By experiment, one obtains for Na2Zn2Te3O9 (P63/m, 32 atoms per cell, diffraction) a cell volume of 586 Å³.
Measurements on LaAlO3 (trigonal perovskite, hexagonal axes, R-3c, hexagonal axes, 30 atoms per cell) yield a cell volume of 327 Å³.
Measurements on ZnFe2O4 (spinel, Fd-3m, 56 atoms per cell, 298 K, furnace reacted at 800 C, slightly off stoichiometry, about 5% unreacted oxides, powder X-ray diffraction) yield a cell volume of 601 Å³.
By experiment, one obtains for YbIr2Si2 (ThCr2Si2-type (I-type, body-centred tetragonal), I4/mmm, Z = 2, powder X-ray diffraction) a cell volume of 160 Å³.
By experiment, one obtains for Sc2Sb (Cu2Sb type, P4/nmm, Z = 2) a cell volume of 138 Å³.
By experiment, one obtains for P2W5O19 (P21, 52 atoms per cell, diffraction) a cell volume of 710 Å³.
By experiment, one obtains for BaMo6O10 (Pnma, Z = 4, diffraction) a cell volume of 806 Å³.
Measurements on KBF4 (Pnma, Z = 4, diffraction) yield a cell volume of 279 Å³.
By experiment, one obtains for LaNi2 (Fd-3m, Z = 8, diffraction) a cell volume of 381 Å³.
By experiment, one obtains for LuNi5 (P6/mmm, Z = 1, diffraction) a cell volume of 80 Å³.
By experiment, one obtains for Gd3Si2Ni (Pnma, 24 atoms per cell, diffraction) a cell volume of 536 Å³.
Measurements on NiH14C6N8O2 (P21/c, Z = 2, 100 K, diffraction) yield a cell volume of 556 Å³.
By experiment, one obtains for C5H6O2N2 (Ibam, 120 atoms per cell, 100 K, diffraction) a cell volume of 1080 Å³.
Measurements on KAgF3 (orthorhombic distorted perovskite, Pnma, 20 atoms per cell, 2 K, Pnma setting, powder neutron diffraction) yield a cell volume of 321 Å³.